DFT results

- Nb6Ni7 intermetallic (#166), (10-11) surface, 4.1 Å film: HSE computed E_gap 0.00 eV
- CuZn5Ga4 (R-3m): HSE12s computed E_gap 0.00 eV
- (NH4)2B12H12 (#202): r²SCAN+rVV10 computed E_gap 6.16 eV
- stibnite Sb2S3: HSE06+D3(BJ) computed E_gap 1.83 eV [experimental value: band gap = 1.7 eV (0 K)]
- LaNbO4 (lanthanum niobium oxide) (#62): r²SCAN+rVV10 computed E_gap 3.44 eV [experimental value: LaNbO4 (monoclinic fergusonite, C2/c): band gap = 4.35 eV (powder, UV-vis diffuse reflectance)]
- Sr2MgAsP (#36): HSE computed E_gap 1.96 eV
- MgRuPtSn (Pmmm): HSE computed E_gap 0.00 eV
- RaLa2Fe2O7 (I4/mmm): HSE computed E_gap 3.72 eV
- wurtz-kesterite Li2ZnSnSe4: AM05 computed E_gap 1.62 eV [experimental value: band gap = 2.0 eV (powder, diffuse reflectance)]
- Sr6Te5 (C2/m): HSE computed E_gap 0.60 eV
- B2 CoAl: r²SCAN computed E_gap 0.00 eV [experimental value: band gap = 0 eV (metallic, no gap)]
- Na2HfGeTe4 (#10): HSE computed E_gap 0.68 eV